Simulation summary

NaHf3S6 in C2/m | r²SCAN+rVV10 | bulk modulus B 37 GPa
tetragonal YAg<sub>2</sub> in I4/mmm, tetragonal | DFT-r2SCAN | bulk modulus B 83 GPa
NaMgF3 in Pnma | DFT-r2SCAN | bulk modulus B 78 GPa; vs measured: bulk modulus 75.6 GPa (single crystal, Brillouin scattering)
monoclinic Ba<sub>2</sub>Bi<sub>2</sub>O<sub>5</sub> in P2<sub>1</sub>/c, monoclinic | r²SCAN+rVV10 | bulk modulus B 56 GPa
orthorhombic LaGe in Cmcm, orthorhombic | DFT-r2SCAN | bulk modulus B 67 GPa
tetragonal Nb<sub>6</sub>Ga<sub>2</sub>C in P4/mmm, tetragonal | DFT-PBEsol | bulk modulus B 190 GPa
triclinic CaMgTl<sub>2</sub>BrCl<sub>5</sub> in P1, triclinic | DFT-r2SCAN | bulk modulus B 32 GPa
TiPtIn2 in Cmcm | DFT-r2SCAN | bulk modulus B 98 GPa
orthorhombic K<sub>2</sub>ZnTe<sub>2</sub> in Ibam, orthorhombic | r²SCAN+rVV10 | bulk modulus B 21 GPa
orthorhombic Rh<sub>2</sub>CuSn<sub>2</sub> in Pmma, orthorhombic | DFT-r2SCAN | bulk modulus B 156 GPa
monoclinic Sr<sub>2</sub>Ta<sub>2</sub>O<sub>7</sub> in C2/m, monoclinic | DFT-PBEsol | bulk modulus B 89 GPa
monoclinic Mg<sub>13</sub>Mn in C2/m, monoclinic | PET-OMat-S (machine-learned potential) (remark: not the ground state) | bulk modulus B 34 GPa